Q: What does r²SCAN+DMFT at 600 K with no U on the anions give for Ti₃O₅ (C2/m)?
A: The DMFT optical conductivity integrated up to 0.5 eV, normalized to the band-structure value is 53 %, the visible light transmittance of a 10 nm metal film (DMFT) is 86 %, the solar absorptance αs of a planar surface (DMFT) is 76.7 %, the absorption coefficient at a wavelength of 5000 nm from dynamical mean-field theory is 8.6 per μm, the DMFT-calculated reflectivity R at λ = 5000 nm is 60 % and the PM-phase bandgap Eg in the DMFT calculation of optical spectra is 0.0 eV.
In the lab, it shows a band gap of 0.3 eV (single crystal, 295 K, onset of optical conductivity from polarized reflectivity).